| compound | symmetry | case | theory | result | measured |
|---|---|---|---|---|---|
| In$_{3}$BiS$_{6}$ | P2$_{1}$/m | holes | HSE06 + spin-orbit coupling | absolute Seebeck coefficient S(T = 600 K) at doping level N = 1e+18 cm⁻³ 668 μV K⁻¹; absolute Seebeck coefficient S(T = 600 K) at doping level N = 1e+19 cm⁻³ 470 μV K⁻¹; absolute Seebeck coefficient S(T = 600 K) at doping level N = 1e+20 cm⁻³ 273 μV K⁻¹; absolute Seebeck coefficient S(T = 600 K) at doping level N = 1e+21 cm⁻³ 112 μV K⁻¹ | - |
| Ga$_{2}$Y | I4$_{1}$/amd | - | PET-OMat-S (machine-learned potential) | ΔH$_{f}$ -0.65 eV per atom | Ga2Y (P6/mmm): formation enthalpy = -204.3 kJ/mol (powder, high-temperature direct synthesis calorimetry) |
| Sr$_{3}$BN$_{3}$ | P4/mmm | Be$_{\mathrm{B}}$ | HSE06 hybrid DFT | (0/-1) acceptor level above the valence band 0.03 eV; (0/-1) acceptor level below the conduction band 1.30 eV | - |
| trigonal CdAs$_{2}$O$_{6}$(10$\bar{1}$0) on an InSe(0001) [P$\bar{6}$m2] substrate | - | - | r2SCAN+rVV10 | separation work 0.27 J m⁻²; shortest distance across the interface 3.19 Å; interface dipole Δ 0.55 eV | - |